Calculated properties

When Eu3Ga4Ge6 (space group C2/m) is calculated with r2SCAN, the plasma frequency ω$_{p}$ is 1.37 eV, the root-mean-square Fermi velocity is 2.79 ×10⁵ m/s, the λ × ρ$_{0}$ is 84.5 ×10⁻¹⁶ Ω m², the lowest plasma frequency ω$_{p}$ is 0.71 eV, the max. plasma freq. is 1.91 eV and the ρ$_{0λ}$ along the best axis is 46.2 ×10⁻¹⁶ Ω m².
We ran r2SCAN+U on monoclinic CrO$_{5}$P (space group Cc, no. 9) and found that its antiferromagnetic-to-paramagnetic transition temperature is 8.9 K, its mean-field transition temperature T$_{MF}$ is 17 K, its paramagnetic Curie–Weiss temperature is -13 K, its magnon bandwidth is 10 meV, its maximum spin wave speed c$_{max}$ is 4.6 km s⁻¹ and its slowest spin-wave velocity v$_{sw}$ is 2.0 km s⁻¹.
When cubic Ce$_{3}$LaO$_{4}$ (space group Pm$\bar{3}$m, no. 221) is calculated with HSE06, the highest Ce on-site moment magnitude within atom-centered spheres is 0.99 μB.
We ran HSE06 on a $\mathrm{F_{O}}$-$\mathrm{Ga_{Zr}}$ pair in monoclinic zirconia (space group P2$_{1}$/c, no. 14) (remark: shallow levels aren't counted) and found that its most negative thermodynamically stable charge state is -2 e.
We ran r2SCAN on Li4TiO4 (space group Cmcm) and found that its centre wavenumber of the strongest Raman band is 766 cm^-1, its area fraction of the most intense Raman line in per cent is 47, its scattering efficiency of the strongest Raman line is 90 ×10⁻⁹ per cm per sr, its total Raman scattering efficiency is 190 ×10⁻⁹ per cm per sr and its average electronic contribution to the dielectric constant is 3.09.
We ran PBEsol on orthorhombic W$_{2}$Nb$_{2}$VTaC$_{6}$ (space group Amm2, no. 38) and found that its average volume per atom is 10 A^3/atom.
We ran HSE06 on a $\mathrm{N_{O}}$-$\mathrm{V_{Sc}}$ pair in cubic scandium oxide and found that its (0/3-) thermodynamic transition level above the valence band edge is 3.18 eV, its (0/3-) thermodynamic transition level below the conduction band edge is 2.52 eV, its (3-/4-) thermodynamic transition level above the valence band edge is 3.80 eV and its (3-/4-) thermodynamic transition level below the conduction band edge is 1.90 eV.
We ran r2SCAN on rhombohedral In$_{2}$MgSr$_{4}$ (space group R$\bar{3}$m, no. 166) and found that its In quadrupolar coupling constant C$_{Q}$ (absolute value) is 27.0 MHz and its highest zero-field quadrupole resonance frequency of the In nuclei is 4.51 MHz.
We ran r2SCAN on tetragonal Mn$_{5}$CrV$_{4}$ (space group P4/mmm, no. 123) and found that its shear modulus is 77.9 GPa, its Young's modulus E is 182 GPa, its Poisson coefficient is 0.17, its density is 6.52 g/cm³, its bulk modulus is 92.0 GPa and its elastic anisotropy (universal index) is 0.04.
When 4H-strontium manganite (space group P6$_{3}$/mmc, no. 194) is calculated with PBEsol+U (remark: has imaginary modes), the clamped-ion dielectric permittivity ε(∞) is 6.35, the optical refractive index is 2.52, the optical anisotropy Δn is 0.343, the sub-bandgap reflectance is 0.186, the electronic contribution to the polarizability is 8.84 Å³ per formula unit and the ω$_{LO}$,max is 814 cm^-1. Experimentally, SrMnO3 (cubic perovskite, Pm-3m) has an electronic permittivity of 7.6 (ceramic, 300 K, infrared reflectivity above the phonon frequencies).
When tetragonal Nb$_{3}$Ra$_{2}$CsO$_{10}$ (space group P4/mmm, no. 123) is calculated with HSE06, the calculated E$_{gap}$ is 2.9 eV.
We ran r2SCAN on $\mathrm{V_{S}}^{×}$ (site 2 of 3) in orthorhombic MoTaS$_{3}$Te (space group Imm2, no. 44) (cell size N$_{atoms}$ = 24) (remark: doubtful: the cells may differ in a second way, such as a distortion that only some of them made, so their differences needn't come from the stated change) and found that its mean density of states in a window of roughly ±0.4 eV centred on E$_{F}$ is 0.384 states/eV per atom.
When Ba3Ho4O9 (space group R32) is calculated with r2SCAN, the CBM effective mass is 0.87 m0.
When orthorhombic GaCo$_{5}$B$_{2}$ (space group Immm, no. 71) is calculated with r2SCAN, the density is 8.13 g/cm³.
When tetragonal Ni$_{9}$VSi$_{2}$ (space group P4/mmm, no. 123) is calculated with r2SCAN, the μ_V is 0.23 μB.
We ran LDA (VWN) on tetragonal In$_{2}$PdRh (space group P4/mmm, no. 123) (initial symmetry P4/mmm, configuration 2) and found that its mean density of states in a window of roughly ±0.2 eV centred on E$_{F}$ is 0.523 states/eV per atom and its average Fermi velocity is 4.957 10⁵ m/s.
We ran r2SCAN on tetragonal GaZn$_{7}$La$_{2}$ (space group P$\bar{4}$m2, no. 115) and found that its average volume per atom is 19 A^3/atom.
We ran r2SCAN+U on triclinic copper titanate (CuTiO$_{3}$) (space group P$\bar{1}$, no. 2) and found that its calculated direct gap E$_{g}$^dir is 1.45 eV.
When α-Bi$_{2}$Pd is calculated with r2SCAN, the λ is 0.57, the share of the total EPC constant due to the three lowest-frequency phonon branches is 31 %, the superconducting transition temperature is 0.99 K, the anisotropic superconducting transition temperature is 1.0 K, the critical temperature T$_{c}$ estimated with McMillan's equation is 1.1 K and the Tc (Allen-Dynes) is 1.1 K. Measurements on it find an electron–phonon coupling constant of 0.54 (alpha, monoclinic centrosymmetric, single crystal, by McMillan's formula, heat capacity with McMillan analysis) and a superconducting temperature of 1.7 K.
When the monoclinic Cr$_{2}$Ag$_{2}$GeS$_{6}$(001) surface (space group C2/m, no. 12) (half a plane of Ag termination above 3 S) is calculated with r2SCAN, the magnetic moment within the atomic spheres of the uppermost Cr atoms is 2.69 μB.
We ran HISS on a neutral O vacancy (site 2 of 2) in Mg2AlBiO6 (space group R3) (40-atom cell) and found that its calculated electronic gap between occupied and empty levels is 2.623 eV.
When trigonal PbBAsO$_{5}$ (space group P3$_{1}$, no. 144) (300 K) is calculated with r2SCAN, the phonon thermal conductivity of the isotopically pure crystal is 1.2 W/(m K), the lattice thermal conductivity κ$_{L}$ for 100 nm grains is 1.1 W/(m K) and the volumetric specific heat at constant volume is 2.18 MJ/(m³ K).
We ran r2SCAN with spin–orbit coupling on orthorhombic InBiS$_{3}$ (space group Pnma, no. 62) and found that its Seebeck coefficient S$_{a}$ of the undoped material at 900 K is -407 μV K⁻¹, its Seebeck coefficient S$_{b}$ of the undoped material at 900 K is -562 μV K⁻¹ and its thermopower S (undoped, c direction, 900 K) is -255 μV K⁻¹.
When Ta3Co2Pd2 (space group I4/mmm) is calculated with r2SCAN, the total magnetic moment per atom is 0.0 μ_B/atom.
We ran r2SCAN on monoclinic Ga$_{3}$CoY$_{3}$ (space group C2/m, no. 12) and found that its EFG tensor eigenvalue V$_{zz}$ for Co is -3.18 ×10²¹ V/m², its asymmetry parameter of the electric field gradient at Co is 0.79, its Co quadrupolar coupling constant C$_{Q}$ (absolute value) is 32.3 MHz and its highest zero-field quadrupole resonance frequency of the Co nuclei is 6.46 MHz.
When Ge2As3P (space group Pmm2) is calculated with HSE06, the average volume per atom is 26 A^3/atom.
We ran r2SCANh on InScZnSSe3 (space group P1, No. 1) and found that its calculated direct gap E$_{g}$,dir is 3.204 eV.
We ran r2SCAN on trigonal Sc$_{8}$C$_{3}$O (space group P$\bar{3}$m1, no. 164) (non-spin-polarized) and found that its average volume per atom is 17 A^3/atom.
When Sr2SiS4 (space group P21) is calculated with r2SCANh, the enthalpy of formation is -1.8 eV atom⁻¹.
We ran r2SCAN with spin–orbit coupling on conduction electrons in monoclinic PdNi$_{3}$Zr$_{2}$HfAs$_{4}$ (space group Pm, no. 6) (remark: The undoped crystal's own electrons and holes change the coefficient by 10 μV/K or more up to 10²¹ per cm³ at 300 K, up to 10²¹ at 600 K and up to 10²¹ at 900 K, and the second set's often at heavier doping and lower temperature too. Those values hang on the overlap, and on giving electrons and holes the same relaxation time. r2SCAN can close a real gap. HSE06 gives these bands no gap) and found that its S at carrier concentration 1e+18 cm⁻³ and T = 600 K is -9 μV K⁻¹, its S at carrier concentration 1e+19 cm⁻³ and T = 600 K is -10 μV K⁻¹, its S at carrier concentration 1e+20 cm⁻³ and T = 600 K is -13 μV K⁻¹ and its S at carrier concentration 1e+21 cm⁻³ and T = 600 K is -40 μV K⁻¹.
We ran r2SCAN on tetragonal TiSc$_{2}$N$_{3}$ (space group I4/mmm, no. 139) and found that its unscreened Drude plasma frequency ħω_p is 4.99 eV, its first (lowest) plasmon energy is 1.58 eV, its width of the transparent region above the plasmon frequency is 0.00 eV, its percentage of solar radiation absorbed by an opaque slab is 55 %, its visible light transmittance of a 10 nm film is 70 % and its energy width ΔE of the hyperbolic window is 0.00 eV.
When the rhombohedral MoVSc$_{2}$C$_{4}$(01$\bar{1}$8) surface (space group R$\bar{3}$m, no. 166) is calculated with r2SCAN, the E$_{surf}$ is 1.9 J m-2.